When La4SnPTe2 [P2/m, #10] is calculated with SevenNet-0 (machine-learned potential) (remark: without LO-TO splitting), the highest-frequency Γ mode without LO–TO splitting is 221 cm^-1.
Experiment gives ZnS (F-43m) a highest zone-centre phonon of 277 cm⁻¹ (Raman scattering at room temperature). We ran DFT (PBEsol) on 15R-ZnS [R3m] (remark: without LO-TO splitting) and found that its highest-frequency Γ mode without LO–TO splitting is 338 cm^-1.
When Pd2In3 [P-3m1] is calculated with DFT (r2SCAN) (remark: doubtful: the k-mesh, or the interpolation on it, may be too coarse; without LO-TO splitting), the highest-frequency Γ mode without LO–TO splitting is 174 cm^-1.
We ran DFT (r2SCAN) on Ru3Ni [P4/mmm, #123] (remark: without LO-TO splitting) and found that its highest-frequency Γ mode without LO–TO splitting is 241 cm^-1.
When BeCd2Te3 [P3m1, #156] (-2.4% equibiaxial strain in (0001)) is calculated with DFT (PBEsol) (remark: without LO-TO splitting), the highest-frequency Γ mode without LO–TO splitting is 475 cm^-1.
We ran MACE-MPA-0 (machine-learned potential) on molybdenum diarsenide [C2/m, #12] (+4.5% uniaxial deformation along [001], cell otherwise fixed) (remark: without LO-TO splitting) and found that its highest-frequency Γ mode without LO–TO splitting is 235 cm^-1.
When HfRhPt [Imm2] is calculated with DFT (PBEsol) (remark: without LO-TO splitting), the highest-frequency Γ mode without LO–TO splitting is 172 cm^-1.
We ran DFT (r2SCAN) on Pr3Si2S8I [C2/c] (remark: without LO-TO splitting) and found that its highest-frequency Γ mode without LO–TO splitting is 571 cm^-1.